First-principles data

Q: What does HSE06 give for a S-site vacancy (V_{S}) in erbium copper tin sulfide (Er3CuSnS7) (P63, hexagonal) (6c position, (x, y, z) = (0.08, 0.56, 0.25)) (remark: further charges may be stable; 4f levels left out)?
A: The transition level above valence band (+2/0) is 0.85 eV and the transition level below conduction band (+2/0) is 1.63 eV.

Task: estimate the r2SCAN+rVV10 result for Ir(111) grown on HfS2(0001).
Answer: shortest distance across 2.33 Å and interface dipole 0.32 eV

Task: estimate the LDA result for In3AlP3Sb (Pmm2, orthorhombic) (under biaxial strain of +3% in the (100) plane).
Answer: computed band gap 0.00 eV

Task: estimate the r²SCAN result for intermetallic BaMgAl3 (I-4m2, tetragonal).
Answer: lowest optical phonon at the zone centre (negative if imaginary) 110.5 cm⁻¹

Q: What does r²SCAN give for Na4SrLa3Ta2V6O24 (C2, monoclinic) (remark: the magnetic order is undecided)?
A: The net moment is 0.17 μB/atom.

Q: What does r2SCAN+rVV10 give for KPdSb2 (R3m)?
A: The unscreened plasma energy of free electrons is 3.56 eV, the least unscreened plasma energy over polarisations is 1.26 eV, the lowest plasmon is 12.45 eV, the sunlight absorbed by an opaque piece is 53 %, the daylight through a 10 nm film is 34 % and the width of hyperbolic range is 0.10 eV.

Task: estimate the r²SCAN result for Mn5Si3-type Zr5Si3.
Answer: volume 19.3 Å³/atom
Experimentally, it has a volume of 18.71 Å³/atom (diffraction).

Q: What does HSE06 give for Zr incorporated on the Bi sublattice (Zr_{Bi}) in Bi2O2(SO4) (C2/c, monoclinic)?
A: The transition level above valence band (+1/-1) is 3.38 eV and the transition level below conduction band (+1/-1) is 0.66 eV.

Q: What does r2SCAN+rVV10 with HSE06 band edges give for BaGeF6(11-20) grown on RuAl2(001)?
A: The valence offset (film less substrate) is -6.84 eV and the conduction offset (film less substrate) is 1.12 eV.

Task: estimate the rVV10 result for C6H14N4O6 (P21/c, monoclinic) (remark: doubtful).
Answer: hole mass (harmonic mean over directions) 5.496 m_e

Task: estimate the the study of a defect in DD-RSH-CAM (in r2SCAN+rVV10's lattice) result for a Te-site vacancy (V_{Te}) in potassium gallium telluride (KGaTe2) (I4/mcm, tetragonal).
Answer: defect's donor level by DD-RSH-CAM, below the conduction-band bottom 0.86 eV and distance of the anion vacancy's deepest level from a band edge, by DD-RSH-CAM 0.86 eV

Task: estimate the HSE06 result for SrZnV(PO4)2 (P-1, triclinic).
Answer: computed band gap 3.31 eV

Q: What does HSE06+SOC give for holes in indium gallium arsenide (InGa2As3) (Cc, monoclinic)?
A: The highest power factor over relaxation time (with a coefficient of at least 100 microvolt per K, 300 K) is 5.6 ×10¹⁰ W/(m K² s) and the highest power factor over relaxation time (with a coefficient of at least 100 microvolt per K, 600 K) is 24 ×10¹⁰ W/(m K² s).

Q: What does r²SCAN give for LaMgAu2Ga2 (P-3m1)?
A: The states at the Fermi level is 0.47 per eV per atom.

Q: What does HSE06+SOC give for CB electrons in strontium copper scandium selenide (SrCuScSe3) (P21/m, monoclinic)?
A: The Seebeck coefficient at 900 K (doping 1e+18 per cm³) is -592 μV/K, the Seebeck coefficient at 900 K (doping 1e+19 per cm³) is -396 μV/K, the Seebeck coefficient at 900 K (doping 1e+20 per cm³) is -199 μV/K and the Seebeck coefficient at 900 K (doping 1e+21 per cm³) is -47 μV/K.

Q: What does r2SCAN+rVV10 give for Cu(100) grown on cubic SrZrO3(100)?
A: The shortest distance across is 2.08 Å and the interface dipole is 2.05 eV.

Task: estimate the r2SCAN+rVV10 with HSE06 band edges result for P63/mmc Ti(10-11) on Ibam SiS2(010) (remark: this method failed a lab check: a barrier's change between two metals on one substrate).
Answer: electron barrier 1.78 eV and hole barrier 2.10 eV

Task: estimate the PBEsol result for zirconium molybdenum tungsten oxide (ZrMoWO8) (Cm, monoclinic).
Answer: shortest distance from Zr to its first shell of neighbours 2.056 Å and longest distance from Zr to its first shell of neighbours 2.098 Å

Task: estimate the r2SCAN+rVV10 result for sodium barium tin telluride (Na2BaSnTe4) (I-42m, tetragonal).
Answer: energy of formation -1.04 eV/atom

Q: What does HSE06+SOC give for CB electrons in sodalite-type Ca4Al6O12Te?
A: The Seebeck coefficient at 900 K (doping 1e+18 per cm³) is -517 μV/K, the Seebeck coefficient at 900 K (doping 1e+19 per cm³) is -321 μV/K and the Seebeck coefficient at 900 K (doping 1e+20 per cm³) is -142 μV/K.

Task: estimate the r2SCAN with HSE06 band edges result for Mg incorporated on the Er sublattice (Mg_{Er}) in potassium erbium oxide (KErO2) (R-3m, rhombohedral) (growth conditions most conducive to defect formation).
Answer: formation energy with Fermi level at valence band top (charge +1) 1.23 eV, formation energy with Fermi level at valence band top (charge 0) 1.36 eV and formation energy with Fermi level at valence band top (charge -1) 2.58 eV

Task: estimate the r2SCAN+rVV10 result for P63/mmc Ti(0001) on P63mc MgTe(10-10), fit 2 (remark: this method failed a lab check: work of separation).
Answer: work of separation 1.75 J/m²

Q: What does r²SCAN give for Mg15Sb (P-6m2)?
A: The colour CIELAB (L*) is 94, the colour CIELAB (a*) is 0.00, the colour CIELAB (b*) is 0.00 and the colour CIELAB (C*) is 0.00.

Q: What does r2SCAN+rVV10 with HSE06 band edges give for Si(100) with a HoTe(100) overlayer (remark: this method failed a lab check: a barrier's change between two metals on one substrate; 4f levels left out)?
A: The electron barrier is 0.663 eV and the hole barrier is 0.453 eV.

Q: What does r2SCAN+U give for a (10-10) slab of manganese tin vanadium fluoride (MnSnVF6) (P-31c, trigonal) (outermost layer Mn (out of MnV), subsurface a half-occupied layer of F, a half-occupied layer of F, V (out of MnV) and Sn2F4)?
A: The moment within spheres of topmost atoms (Mn) is 3.97 μB and the moment within spheres of topmost atoms (V) is 2.25 μB.

Task: estimate the PET-OMAD-S (machine-learned potential) result for CdZn2SeTe2 (P2, monoclinic) (+1.2% [010] uniaxial strain) (remark: without LO-TO splitting).
Answer: top optical phonon 202 cm-1

Q: What does optB86b-vdW give for indium silicide (InSi) (Cmcm, orthorhombic)?
A: The computed band gap is 0.00 eV.

Task: estimate the r2SCAN+U shifted to the HSE06 gap result for Co3(BO3)2 (P21212, orthorhombic).
Answer: refractive index at 589 nm (along a) 1.90, refractive index at 589 nm (along b) 1.87 and refractive index at 589 nm (along c) 1.87
In the lab, Co3(BO3)2 (Pnnm) shows a refractive index of 1.89 (at 589 nm, greatest principal value) and a refractive index of 1.84 (at 589 nm, least principal value).

Task: estimate the r2SCAN+rVV10 result for CePmO2I2 (P4mm, tetragonal).
Answer: effective density of valence states at 300 K 9.2e+20 per cm³, distance to the next valence band of its spin 2.42 eV and distance to the valence top of the other spin 2.45 eV

Task: estimate the r²SCAN result for the (011) surface of V2C (Pnma).
Answer: surface energy 2.95 J/m2

Task: estimate the r²SCAN result for Hf5Zr3N2 (Ibam).
Answer: density 10.68 g/cm³, energy above competing phases 117 meV/atom, cohesive energy 6.57 eV/atom and states at Fermi level 0.83 per eV per atom

Task: estimate the r2SCAN with HSE06 band edges result for antisite Al on the Cu sublattice (Al_{Cu}) in CuAl3As2Se2 (P-4m2, tetragonal) (remark: further charges may be stable).
Answer: transition level above valence band (+2/0) 1.52 eV and transition level below conduction band (+2/0) 0.51 eV